Crystal; Space group; Case; Method; Calculated energy band gap [eV]; experimental value
Hf2S2TeSe; Pmc21; -; HSE06+D3(BJ); 0.34; -
AlFe6Zn2; C2/m; -; DFT-r2SCAN; 0.00; -
Zr3S2Se4; P3m1; -; DFT-HSE06; 1.03; -
Mo5W7; C2/m; -; DFT-HSE06; 0.00; -
As3In5P2; C2; -; DFT-HSE06; 0.81; As3In5P2 (alloy, F-43m): band gap 0.79 eV (film, 77 K, photoluminescence)
B2Ir3Pu; P6/mmm; +2.4% (0001) biaxial strain; HSE12s; 0.00; -
AsIn4NP2(010) slab; Cm; 10.1 Å thick film; DFT-PBEsol; 0.54; -
La2N4W; Fddd; -; DSH; 2.72; -
CsCl-type CuZr; -; -; DFT-r2SCAN; 0.00; -
AlGa3Te6; R-3; -; DFT-HSE06; 0.00; -
AsCu2S3; Cmc2_1; -; DFT-HSE06; 0.00; -
Fe3La2Ni; R-3m; -; DFT-HSE06; 0.00; -
As6Ga2Sb3Sc; P3m1; -; HSE06+D3(BJ); 0.00; -
Cu2K2O12S3; P2_12_12_1; -; DFT-HSE06; 3.59; -
GeSiTi2Zr2; P4mm; +2% biaxial strain parallel to (001), zero out-of-plane strain; HISS; 0.00; -
GaTi3; Cmcm; same cell size and shape as Ti3Si; DFT-r2SCAN; 0.00; -